Calculated properties

With r2SCAN+rVV10, we obtain for Sr2CaS3 (Immm) (at 600 K) a κL of 4.3 W m⁻¹ K⁻¹, an isotope-pure lattice thermal conductivity (LTC) of 4.3 W m⁻¹ K⁻¹, a κ_lat (grain size 100 nm) of 2.8 W m⁻¹ K⁻¹, a phonon thermal diffusivity Dph of 2.7 mm²/s, a volumetric specific heat at constant volume of 1.58 MJ/(m³ K) and a heat-capacity-weighted anharmonic phonon linewidth as a percentage of frequency of 3.1. Calculations on Na3Ca3InP4 (P63mc, no. 186) (300 K) with r2SCAN yield a κL,a of 0.95 W m⁻¹ K⁻¹, a κL along b of 0.95 W m⁻¹ K⁻¹ and a c-axis phonon thermal conductivity kph of 1.4 W m⁻¹ K⁻¹. With r2SCAN+U, we obtain for MnCrO3 (P-1, no. 2) (300 K) a κL of 24 W m⁻¹ K⁻¹, an isotope-pure lattice thermal conductivity (LTC) of 24 W m⁻¹ K⁻¹, a κ_lat (grain size 100 nm) of 13 W m⁻¹ K⁻¹, a phonon thermal diffusivity Dph of 7.8 mm²/s, a volumetric specific heat at constant volume of 3.05 MJ/(m³ K) and a heat-capacity-weighted anharmonic phonon linewidth as a percentage of frequency of 0.83. With r2SCAN, we obtain for Sr4PtTi3O12 (P4/m, no. 83) (300 K) a κL,a of 3.7 W m⁻¹ K⁻¹, a κL along b of 3.7 W m⁻¹ K⁻¹ and a c-axis phonon thermal conductivity kph of 3.6 W m⁻¹ K⁻¹. Calculations on Cu2InGaTe2Se2 (C2) (at 300 K) with r2SCAN+rVV10 yield a κL,a of 5.3 W m⁻¹ K⁻¹, a κL along b of 5.5 W m⁻¹ K⁻¹ and a c-axis phonon thermal conductivity kph of 5.8 W m⁻¹ K⁻¹. With r2SCAN+rVV10, we obtain for Zn2SnTe4 (P-42m, no. 111) (300 K) a κL of 4.8 W m⁻¹ K⁻¹, an isotope-pure lattice thermal conductivity (LTC) of 5.0 W m⁻¹ K⁻¹, a κ_lat (grain size 100 nm) of 2.8 W m⁻¹ K⁻¹, a phonon thermal diffusivity Dph of 3.8 mm²/s, a volumetric specific heat at constant volume of 1.28 MJ/(m³ K) and a heat-capacity-weighted anharmonic phonon linewidth as a percentage of frequency of 1.0. Calculations on Ba2CoNbO6 (I4/mmm, no. 139) (300 K) with r2SCAN+U yield a κL of 5.1 W m⁻¹ K⁻¹, an isotope-pure lattice thermal conductivity (LTC) of 5.1 W m⁻¹ K⁻¹, a κ_lat (grain size 100 nm) of 4.0 W m⁻¹ K⁻¹, a phonon thermal diffusivity Dph of 2.0 mm²/s, a volumetric specific heat at constant volume of 2.56 MJ/(m³ K) and a heat-capacity-weighted anharmonic phonon linewidth as a percentage of frequency of 2.7. With r2SCAN, we obtain for BaInAlF6 (P3m1, no. 156) (300 K) a κL of 0.87 W m⁻¹ K⁻¹, an isotope-pure lattice thermal conductivity (LTC) of 0.87 W m⁻¹ K⁻¹, a κ_lat (grain size 100 nm) of 0.84 W m⁻¹ K⁻¹, a phonon thermal diffusivity Dph of 0.36 mm²/s, a volumetric specific heat at constant volume of 2.44 MJ/(m³ K) and a heat-capacity-weighted anharmonic phonon linewidth as a percentage of frequency of 7.0. Calculations on Sr2MgP2 (Cmc21, no. 36) (600 K) with r2SCAN+rVV10 yield a κL of 1.8 W m⁻¹ K⁻¹, an isotope-pure lattice thermal conductivity (LTC) of 1.8 W m⁻¹ K⁻¹, a κ_lat (grain size 100 nm) of 1.4 W m⁻¹ K⁻¹, a phonon thermal diffusivity Dph of 1.2 mm²/s, a volumetric specific heat at constant volume of 1.52 MJ/(m³ K) and a heat-capacity-weighted anharmonic phonon linewidth as a percentage of frequency of 3.3. With r2SCAN, we obtain for La3InS6 (P21212, no. 18) (600 K) a κL of 0.94 W m⁻¹ K⁻¹, an isotope-pure lattice thermal conductivity (LTC) of 0.94 W m⁻¹ K⁻¹, a κ_lat (grain size 100 nm) of 0.85 W m⁻¹ K⁻¹, a phonon thermal diffusivity Dph of 0.56 mm²/s, a volumetric specific heat at constant volume of 1.67 MJ/(m³ K) and a heat-capacity-weighted anharmonic phonon linewidth as a percentage of frequency of 5.4. With r2SCAN, we obtain for L12 Pt3Ag (Pm-3m, no. 221) (600 K) (remark: metallic, and in good metals electrons carry most of the heat; by r2SCAN, their part is 82 W/(m K) at 300 K; the lattice part leaves out scattering by electrons, so may be too high) a κL of 2.5 W m⁻¹ K⁻¹, an isotope-pure lattice thermal conductivity (LTC) of 2.5 W m⁻¹ K⁻¹, a κ_lat (grain size 100 nm) of 2.2 W m⁻¹ K⁻¹, a phonon thermal diffusivity Dph of 0.96 mm²/s, a volumetric specific heat at constant volume of 2.63 MJ/(m³ K) and a heat-capacity-weighted anharmonic phonon linewidth as a percentage of frequency of 4.1. Calculations on O3-sodium cobalt oxide (300 K) with r2SCAN+U yield a κL of 41 W m⁻¹ K⁻¹, an isotope-pure lattice thermal conductivity (LTC) of 41 W m⁻¹ K⁻¹, a κ_lat (grain size 100 nm) of 27 W m⁻¹ K⁻¹, a phonon thermal diffusivity Dph of 13 mm²/s, a volumetric specific heat at constant volume of 3.24 MJ/(m³ K) and a heat-capacity-weighted anharmonic phonon linewidth as a percentage of frequency of 0.79. When NaCoO2 (R-3m) is measured, the thermal conductivity is 37 W/(m K) (in the basal plane, 300 K). Calculations on SrYScTe4 (P2/m, no. 10) (300 K) with r2SCAN+rVV10 yield a κL of 3.2 W m⁻¹ K⁻¹, an isotope-pure lattice thermal conductivity (LTC) of 3.2 W m⁻¹ K⁻¹, a κ_lat (grain size 100 nm) of 2.4 W m⁻¹ K⁻¹, a phonon thermal diffusivity Dph of 2.7 mm²/s, a volumetric specific heat at constant volume of 1.18 MJ/(m³ K) and a heat-capacity-weighted anharmonic phonon linewidth as a percentage of frequency of 1.5. With r2SCAN, we obtain for NaSr2PuO6 (P21/c, no. 14) (600 K) a κL of 1.3 W m⁻¹ K⁻¹, an isotope-pure lattice thermal conductivity (LTC) of 1.3 W m⁻¹ K⁻¹, a κ_lat (grain size 100 nm) of 1.2 W m⁻¹ K⁻¹, a phonon thermal diffusivity Dph of 0.49 mm²/s, a volumetric specific heat at constant volume of 2.68 MJ/(m³ K) and a heat-capacity-weighted anharmonic phonon linewidth as a percentage of frequency of 7.9. Calculations on YMg2Cr3S8 (R-3m, no. 166) (600 K) with r2SCAN yield a κL of 5.4 W m⁻¹ K⁻¹, an isotope-pure lattice thermal conductivity (LTC) of 5.4 W m⁻¹ K⁻¹, a κ_lat (grain size 100 nm) of 3.5 W m⁻¹ K⁻¹, a phonon thermal diffusivity Dph of 2.7 mm²/s, a volumetric specific heat at constant volume of 1.99 MJ/(m³ K) and a heat-capacity-weighted anharmonic phonon linewidth as a percentage of frequency of 1.7. Calculations on Li2Ni3AsO8 (R-3, no. 148) (300 K) with r2SCAN+U yield a κL,a of 21 W m⁻¹ K⁻¹, a κL along b of 21 W m⁻¹ K⁻¹ and a c-axis phonon thermal conductivity kph of 26 W m⁻¹ K⁻¹. Calculations on Gd2Si2O7 (P-1) (at 600 K) with r2SCAN yield a κL of 1.2 W m⁻¹ K⁻¹, an isotope-pure lattice thermal conductivity (LTC) of 1.2 W m⁻¹ K⁻¹, a κ_lat (grain size 100 nm) of 1.2 W m⁻¹ K⁻¹, a phonon thermal diffusivity Dph of 0.41 mm²/s, a volumetric specific heat at constant volume of 2.98 MJ/(m³ K) and a heat-capacity-weighted anharmonic phonon linewidth as a percentage of frequency of 4.6. With r2SCAN, we obtain for Cu2ZnGeSe2S2 (Pmn21, no. 31) (300 K) a κL of 5.8 W m⁻¹ K⁻¹, an isotope-pure lattice thermal conductivity (LTC) of 5.9 W m⁻¹ K⁻¹, a κ_lat (grain size 100 nm) of 2.5 W m⁻¹ K⁻¹, a phonon thermal diffusivity Dph of 3.0 mm²/s, a volumetric specific heat at constant volume of 1.91 MJ/(m³ K) and a heat-capacity-weighted anharmonic phonon linewidth as a percentage of frequency of 2.2. With r2SCAN+rVV10, we obtain for InP2S6 (R3, no. 146) (600 K) (remark: metallic, and in good metals electrons carry most of the heat; the lattice part leaves out scattering by electrons, so may be too high) a κL,a of 1.6 W m⁻¹ K⁻¹, a κL along b of 1.6 W m⁻¹ K⁻¹ and a c-axis phonon thermal conductivity kph of 0.51 W m⁻¹ K⁻¹. Calculations on Ba3Pt2O9 (R-3c, no. 167) (600 K) with r2SCAN (remark: metallic, and in good metals electrons carry most of the heat; the lattice part leaves out scattering by electrons, so may be too high) yield a κL of 1.2 W m⁻¹ K⁻¹, an isotope-pure lattice thermal conductivity (LTC) of 1.2 W m⁻¹ K⁻¹, a κ_lat (grain size 100 nm) of 1.0 W m⁻¹ K⁻¹, a phonon thermal diffusivity Dph of 0.43 mm²/s, a volumetric specific heat at constant volume of 2.71 MJ/(m³ K) and a heat-capacity-weighted anharmonic phonon linewidth as a percentage of frequency of 4.5. Calculations on NbSbO4 (Pna21) (at 600 K) with r2SCAN yield a κL of 1.5 W m⁻¹ K⁻¹, an isotope-pure lattice thermal conductivity (LTC) of 1.5 W m⁻¹ K⁻¹, a κ_lat (grain size 100 nm) of 1.4 W m⁻¹ K⁻¹, a phonon thermal diffusivity Dph of 0.52 mm²/s, a volumetric specific heat at constant volume of 2.82 MJ/(m³ K) and a heat-capacity-weighted anharmonic phonon linewidth as a percentage of frequency of 7.9. Calculations on Ba7Cl2F12 (P-6) (at 300 K) with r2SCAN yield a κL of 1.1 W m⁻¹ K⁻¹, an isotope-pure lattice thermal conductivity (LTC) of 1.1 W m⁻¹ K⁻¹, a κ_lat (grain size 100 nm) of 0.94 W m⁻¹ K⁻¹, a phonon thermal diffusivity Dph of 0.55 mm²/s, a volumetric specific heat at constant volume of 1.99 MJ/(m³ K) and a heat-capacity-weighted anharmonic phonon linewidth as a percentage of frequency of 5.2. With r2SCAN+rVV10, we obtain for BaSrMgP2 (Cmc21, no. 36) (300 K) a κL,a of 4.3 W m⁻¹ K⁻¹, a κL along b of 2.4 W m⁻¹ K⁻¹ and a c-axis phonon thermal conductivity kph of 3.1 W m⁻¹ K⁻¹. Calculations on SrMgGe (Pnma, no. 62) (300 K) with r2SCAN yield a κL,a of 3.2 W m⁻¹ K⁻¹, a κL along b of 3.7 W m⁻¹ K⁻¹ and a c-axis phonon thermal conductivity kph of 2.6 W m⁻¹ K⁻¹.